DFT results

At the HSE06 level, the Hf-Pt-Ga compound HfPt2Ga [P63/mmc, No. 194] shows a lowest optical phonon frequency at Γ (imaginary shown as negative) of 62.94 cm⁻¹.
At the r2SCAN level, akimotoite (magnesium metasilicate) (uniaxially strained by -0.75% along [1-100]) shows a lowest optical phonon frequency at Γ (imaginary shown as negative) of 290.6 cm⁻¹, an average electronic part of the relative permittivity of 2.993 and a direction-averaged n(0) of 1.730. In the lab, unstrained MgSiO3 (Pbca) shows an electronic permittivity of 2.69 (along b, 60 K, polarised infrared reflectance). In the lab, unstrained MgSiO3 (enstatite (orthorhombic)) shows a refractive index of 1.65 (at 589 nm, single value).
At the MACE-MPA-0 (machine-learned potential) level, the Ru-Pd compound RuPd5 [P-62m, No. 189] shows a lowest optical phonon frequency at Γ (imaginary shown as negative) of 75.14 cm⁻¹.
According to r2SCAN+D3(BJ), N3SO2F (sulfuryl azide fluoride) [Cc, No. 9] has a lowest optical phonon frequency at Γ (imaginary shown as negative) of 47.93 cm⁻¹.
At the LDA level, CsTaO3 (cesium metatantalate) [Pm-3m, No. 221] (remark: doubtful) shows a lowest optical phonon frequency at Γ (imaginary shown as negative) of -181.9 cm⁻¹.
According to PBEsol, CsRbAu2 [P4/mmm] has a lowest optical phonon frequency at Γ (imaginary shown as negative) of 35.22 cm⁻¹.
According to HSE06, the Ta-Au-Zn compound TaAuZn2 [Fm-3m, No. 225] has a lowest optical phonon frequency at Γ (imaginary shown as negative) of 96.50 cm⁻¹.
According to PBEsol, the Y-Zn-Ga compound YZnGa [P63mc, No. 186] (P = 8 GPa) has a lowest optical phonon frequency at Γ (imaginary shown as negative) of 128.3 cm⁻¹.
According to SevenNet-0 (machine-learned potential), the Ti-Mo-Ru-Co compound TiMoRu3Co3 [P-4m2, No. 115] has a lowest optical phonon frequency at Γ (imaginary shown as negative) of 80.69 cm⁻¹.
At the PBEsol level, the Ta-Ni-In compound TaNi2In [Fm-3m, No. 225] shows a lowest optical phonon frequency at Γ (imaginary shown as negative) of 138.7 cm⁻¹.
According to PET-OMat-S (machine-learned potential), In2Ga2AlAs5 [I-4m2] (-0.8% biaxial strain in the (001) plane) has a lowest optical phonon frequency at Γ (imaginary shown as negative) of 45.03 cm⁻¹.
At the MACE-MPA-0 (machine-learned potential) level, the Fe-Co-Zn compound FeCo5Zn2 [I4/mmm, No. 139] shows a lowest optical phonon frequency at Γ (imaginary shown as negative) of 126.3 cm⁻¹.
According to MACE-MPA-0 (machine-learned potential), B3N2Sb [P3m1, No. 156] has a lowest optical phonon frequency at Γ (imaginary shown as negative) of 89.94 cm⁻¹.
According to HSE06, silver indium chloride (AgInCl4) [I-4, No. 82] (P = 3 GPa) has a lowest optical phonon frequency at Γ (imaginary shown as negative) of 34.80 cm⁻¹.
According to PET-OMAD-S (machine-learned potential), the Hf-Ti-Pt compound Hf2TiPt9 [P-3m1, No. 164] (-0.75% isotropic strain within the (0001) plane) has a lowest optical phonon frequency at Γ (imaginary shown as negative) of 77.81 cm⁻¹.
At the PET-OMAD-S (machine-learned potential) level, the Y-Au compound YAu5 [P4/mmm, No. 123] shows a lowest optical phonon frequency at Γ (imaginary shown as negative) of 54.04 cm⁻¹.